Calculated properties

## Hf₂TiS₆ (space group #12), two-dimensional crystal, layer count 1
PBE+D3(BJ) results
energy of cleavage: 0.43 J/m²

## Sc₂Co (space group #140), in the unit cell of Ta₂Co
r²SCAN results
bulk resistivity × MFP, c direction: 19.13 10⁻¹⁶ Ω m²

## YGa2 (space group P6/mmm), +3% uniaxial strain along [0001], other dimensions held
r²SCAN results
DOS near E_F (about ±0.2 eV): 0.365 states/eV per atom
average band velocity magnitude at E_F: 6.794 10⁵ m/s
strain energy per atom: 7.174 meV per atom

## CaPb₂TeO₆ (space group #14)
PBE results
calculated density: 7.55 g/cm³
decomposition energy (negative if stable): 0 meV per atom
cohesion energy: 4.43 eV per atom
measured: CaPb2TeO6 (monoclinic): density 7.888 g/cm³ (X-ray density)

## W2Te3S (space group Cm)
HSE06 results
computed minimum direct band gap: 1.38 eV

## AgAl (space group I41/amd)
r²SCAN results
DOS near E_F (about ±0.2 eV): 0.340 states/eV per atom
average band velocity magnitude at E_F: 10.34 10⁵ m/s

## CaRh2IrB2 (space group Cmmm)
r²SCAN results
volume per atom: 13.1 Å3/atom

## CuAu-ordered Ga2PAs (space group P-4m2), +0.75% biaxial strain in the (001) plane
PBEsol results
elastic stiffness coefficient c33: 116.0 GPa
elastic stiffness coefficient c44: 60.29 GPa
strain energy per atom: 0.731 meV per atom
average in-plane normal stress (+ tensile, − compressive): 0.926 GPa
Poisson's ratio (Voigt–Reuss–Hill average): 0.238
longitudinal sound speed in the polycrystalline material: 5.395 km s⁻¹

## LiPtIn₂ (space group #225)
PBEsol results
DOS near E_F (about ±0.2 eV): 0.251 states/eV per atom
average band velocity magnitude at E_F: 10.83 10⁵ m/s
modulus of rigidity (Hill average): 35.43 GPa
E_Hill: 95.00 GPa
elastic stiffness coefficient c11: 119.3 GPa
elastic stiffness coefficient c12: 89.45 GPa

## TlZnGaSe4 (space group I-4)
r²SCAN results
CBM effective mass: 0.15 m_e

## Ca3NSb (space group Pm-3m), -0.8% uniaxial strain along [001]
TASK results
CBM effective mass: 0.26 m_e

## ScOBr (space group #59)
r2SCAN+D4 results
E_form: -3.08 eV per atom

## BaTe₂ (space group #140)
r²SCAN results
lowest optical phonon frequency at Γ (imaginary shown as negative): 15.91 cm^-1

## MgZnSe₂ (space group #156)
HSE03 results
computed min. direct gap: 2.577 eV

## B₃N₂P (space group #119), in the unit cell of B₃N₂As
PBEsol results
CBM effective mass: 0.41 m_e

## CsIr₂As₂ (space group #139)
r²SCAN results
volume per atom: 24.1 Å3/atom

## Bi₂GeTe₄ (space group #160)
r2SCAN+rVV10 results
E_form: -0.18 eV per atom
measured: Bi2GeTe4 (R-3m): formation enthalpy -114 kJ/mol

## Mg₇H₁₂F₂ (space group #12)
HSE06 results
computed minimum direct band gap: 6.00 eV
calculated density: 1.14 g/cm³

## Mn₃Rh₃GaSi₂ (space group #189)
PBE results
E_form: -0.43 eV per atom

## ZrAu₂ (space group #139)
LDA results
computed band-gap energy: 0.00 eV

## Be₃B₂O₆ (space group #146)
r²SCAN results
shear modulus G: 165 GPa
elastic modulus (E): 392 GPa

## TaRu₃C (space group #221), (310) slab
PBEsol results
surface energy σ: 2.38 J/m²

## rock-salt LaTe (space group Fm-3m), -4.5% biaxial strain in the (111) plane
PBEsol results
remark: doubtful
bulk resistivity at room temperature: 19.3 μΩ cm
measured: unstrained LaTe (NaCl type, Fm-3m): resistivity 50 μΩ cm

## SrRu2O6 (space group P-31m)
HSE06 results
computed minimum direct band gap: 2.49 eV
calculated density: 5.20 g/cm³
measured: band gap 0.4 eV (single crystal, 10 K, Ru L3 RIXS)

## Sn₂WTeS₈ (space group #25)
r²SCAN results
computed band-gap energy: 0.00 eV

## LuCd2 (space group P6/mmm), wavelength: 830, thickness: 10
r2SCAN+rVV10 results
lowest plasma energy E_p over electric-field directions: 5.40 eV
reflectance at 830 nm: 63 %
quasi-static Q_LSPR (−ε_1/ε_2) at 830 nm: 0.41
CIELAB lightness: 78
a* (+ red, − green): 7
b* color value (+ yellow, − blue): 9

## CdIn₂Se₄ (space group #121)
r2SCAN+rVV10 results
magnetic moment: 0.00 μB/atom

## Li₂LaSe₂I (space group #164)
PBEsol, at 300 K with vibrations results
vibrationally corrected PBEsol equilibrium volume at room temperature: 26.08 Å3/atom

## MgZn2S3 (space group Cmc21)
r²SCAN results
magnetic moment: 0.00 μB/atom

## Mn₄OSe₃ (space group #121)
BEEF-vdW results
volume per atom: 21.5 Å3/atom

## PbSb2O6-type CaSb2O6 (space group P-31m)
PBEsol results
lowest optical phonon frequency at Γ (imaginary shown as negative): 136.6 cm^-1
mean κ_lat (T = 300 K): 10.85 W/(m K)
basal-plane (⊥ c) lattice thermal conductivity at room temperature: 13.79 W/(m K)
lattice thermal conductivity parallel to c (300 K): 4.982 W/(m K)
directionally averaged lattice thermal conductivity at room temperature without isotope scattering: 10.96 W/(m K)

## BaPb₂P₂ (space group #164)
PET-OMat-S+D3(BJ) (machine-learned potential) results
elastic stiffness coefficient c44: 25.28 GPa
Poisson's ratio (Voigt–Reuss–Hill average): 0.383